Computed values

PBEsol run on cubic HgTe (F-43m), under 4 GPa pressure finished: longitudinal sound speed in the polycrystalline material = 3.038 km/s, transverse acoustic velocity vT in polycrystalline form = 1.178 km/s, Debye temperature (elastic) = 125.0 K; vs measured: HgTe (F-43m) at ambient pressure: longitudinal speed of sound 2.76 km/s (298 K), Debye temperature 141 K (from elastic constants, from ultrasonic elastic constants)